Simulation summary

TaMoSi2N5 (space group P-6m2) | r2SCAN | cell volume per atom: 10.7 Å³ per atom
NbFeSn4 (space group P4/nbm) | r2SCAN | cell volume per atom: 21.1 Å³ per atom
C10H6Ga2F4N4 (space group C2/m), +1.5% uniaxial strain along [001] | r²SCAN+rVV10 | cell volume per atom: 11.6 Å³ per atom
KClO4 (space group Pnma) | BLYP | cell volume per atom: 17.1 Å³ per atom; vs experimental value: volume = 14.80 Å³/atom (120 K, diffraction)
ordered Hf0.5Zr0.5Mn2 (space group F-43m) | r2SCAN (remark: doubtful) | cell volume per atom: 14.5 Å³ per atom
BaTb2Te4 (space group Pnma) | r²SCAN+rVV10 | cell volume per atom: 35.4 Å³ per atom; vs experimental value: volume = 35.22 Å³/atom (diffraction)
Cs5Sb8 (space group P21/c) | r²SCAN+rVV10 | cell volume per atom: 43.8 Å³ per atom; vs experimental value: volume = 43.21 Å³/atom (diffraction)
V3B4 (space group Immm), uniaxial strain ε = -1% along [100] | SOGGA11 | cell volume per atom: 8.9 Å³ per atom; vs experimental value: unstrained V3B4 (Immm): volume = 8.62 Å³/atom (295 K, diffraction)
Ag2CrO2 (space group P-3m1) | PBEsol | cell volume per atom: 12.7 Å³ per atom
ScTe3 (space group P21/m) | r2SCAN | cell volume per atom: 31.2 Å³ per atom
stishovite (SiO2) (space group P4_2/mnm) | r2SCAN | cell volume per atom: 7.8 Å³ per atom; vs experimental value: volume = 7.77 Å³/atom (300 K, diffraction)
Ba12AgAu5 (space group C2/m) | r²SCAN+rVV10 | cell volume per atom: 48.4 Å³ per atom
LaPdAs (space group P6_3/mmc) | r2SCAN | cell volume per atom: 22.4 Å³ per atom
ZnTiNb2O8 (space group C2/c) | r²SCAN+rVV10 | cell volume per atom: 10.9 Å³ per atom
Ag2ZrAl (space group Fm-3m) | r2SCAN | cell volume per atom: 18.0 Å³ per atom
Cu2ZnGeS3Se (space group I-42m), disordered solid solution | r2SCAN | cell volume per atom: 19.3 Å³ per atom